Computed values

VASP (PBEsol with hybrid band edges) run on Li-doped CuBr (10^16 cm⁻³) grown at 350 °C with an anion share of 0.7 (remark: a lower limit) finished: log10 of the solubility per cm³ = 21.50
DFT-HSE06 run on PbReO4Cl (space group No. 31) finished: computed least direct gap = 4.48 eV
r2SCAN+rVV10 run on TlHgCl2 (space group No. 139) finished: volume = 28.1 Å³ per atom
PET-OMAD-S (machine-learned potential) run on SnSiO4 (space group No. 88) finished: shear modulus (Hill average) = 70.37 GPa, Young's modulus (Hill average) = 188.8 GPa, elastic constant C11 = 394.6 GPa, elastic constant C12 = 182.6 GPa, elastic constant C13 = 136.9 GPa, elastic constant C33 = 207.5 GPa
r2SCAN+U run on Sr8Ni8O23 (space group No. 194) finished: computed least direct gap = 1.04 eV
DFT-HSE06 run on LiSi2N3 (space group No. 33) finished: computed least direct gap = 6.47 eV, density = 3.05 g/cm³, energy above competing phases = 52 meV/atom
the Bethe-Salpeter equation (on r2SCAN's bands) run on fergusonite LuNbO4 (space group C2/c), gap: G0W0 finished: binding energy of the lowest singlet exciton by the Bethe-Salpeter equation = 1.007 eV, height of the first bright exciton above the lowest singlet = 480 meV, total oscillator strength of the first bright exciton = 0.22 per nm³, best-polarised oscillator strength of the first bright exciton = 0.7 per nm³, height of the lowest singlet exciton above the lowest triplet = 134.1 meV
SCAN run on LiI (space group No. 186) finished: computed band gap = 5.03 eV [measured: LiI (P63mc): optical gap = 6.12 eV (film, exciton spectrum)]